Computed values

Crystal & Symmetry & Theory & Result & expt. \\
\hline
Fe$_{5}$O$_{8}$ & C2/m, monoclinic & r²SCAN+U & volume per atom 10.8 Å3/atom & - \\
Li$_{2}$SnTeO$_{6}$ & Pnn2, orthorhombic & DFT-r2SCAN & volume per atom 10.9 Å3/atom & volume 10.89 Å³/atom (diffraction) \\
Ca$_{2}$ScZrAs$_{4}$ & P2/m, monoclinic & DFT-r2SCAN & plasma energy 3.02 eV; r.m.s. Fermi speed 5.30 ×10⁵ m/s; ρ·λ 30.3 ×10⁻¹⁶ Ω m²; minimum unscreened plasma frequency 2.32 eV; ω$_{p}$,max 3.32 eV; ρλ along the most favorable axis 24.9 ×10⁻¹⁶ Ω m² & - \\
CrPt$_{3}$ & P6$_{3}$/mmc, hexagonal & DFT-PBEsol & elastic constant C$_{13}$ 178.7 GPa; elastic constant C$_{33}$ 414.9 GPa; elastic constant C$_{44}$ 81.75 GPa; max. atomic spin moment m$_{s}$ 2.699 μ_B; ν$_{H}$ 0.326; aggregate compressional wave velocity V$_{P}$ 4.677 km/s & CrPt3 (Pm-3m): ordered moment 2.88 μB (for Cr, polarized neutron diffraction) \\